compound & symmetry & system & functional & calculated VBM–CBM gap [eV] & observed \\
\hline
ZnN4H8Cl2 & C2/m & - & HSE06 & 6.38 & - \\
Pd$_5$Au$_2$Zn$_2$ & C2/m & - & r²SCAN & 0.00 & - \\
Pb(OH)Cl & C2/m & - & r2SCAN+rVV10 & 3.25 & - \\
Li$_2$CaMgGa$_2$N$_4$ & Pc & - & HSEsol & 3.40 & - \\
Ca$_3$Ga$_2$As$_4$ & C2/c & using the Ca$_3$Ga$_2$P$_4$ cell parameters & r2SCAN0 & 2.14 & - \\
fluorite CaF$_2$ & - & - & GW (G0W0@r2SCAN) & 11.63 & band gap 12.0 eV \\
ZnCuAg$_3$ & Cm & using the ZnAuAg$_3$ cell parameters & HSE06 & 0.00 & - \\
TiPN$_3$ & C2/c & - & HSE06 & 1.66 & - \\
HfSnTe3 & No. 62 & - & HSE06 & 0.74 & - \\
chalcopyrite ZnSnAs$_2$ & - & using the r2SCAN-rVV10 relaxed structure & G0W0@r2SCAN & 0.70 & band gap 0.73 eV (chalcopyrite, 300 K) \\
(NH$_4$)$_2$ZnF$_4$ & P2$_1$/c & - & HSE06 & 6.73 & - \\
TaCo & Cmcm & - & HISS & 0.00 & - \\
NiVSe2 & P21/c & - & HSE06 & 0.80 & - \\
Mg$_3$Co$_2$P$_2$ & Cmcm & - & HSE06 & 0.00 & - \\
La$_2$Ni$_2$SnSiAs$_2$ & P4mm & (001) plane strained biaxially by +0.5% & HSE06 & 0.00 & - \\
TaRuSe$_4$ & Pmn2$_1$ & - & HSE06 & 0.00 & - \\
Na12V4O15(O2) & Pm & - & HSE06 & 4.86 & - \\
Li6Zn3N4 & P-3m1 & - & HSE06 & 1.54 & - \\
ZrSi$_2$C$_3$ & Imm2 & - & B3LYP & 1.72 & - \\
Be$_2$(BO$_3$)(OH)·H$_2$O & P1 & - & HSE06 & 7.48 & - \\
AuI & P42/ncm & - & HSE06 & 2.20 & - \\
SrMg4Ge3 & P4/mmm & - & HSE06 & 0.00 & - \\
2H-GaCuO$_2$ & P6$_3$/mmc & - & r²SCAN & 1.29 & GaCuO2 (phase not stated): optical gap 3.6 eV (direct absorption edge, at F and L points) \\
Cd2Si2As3P & C2 & - & r²SCAN & 1.37 & - \\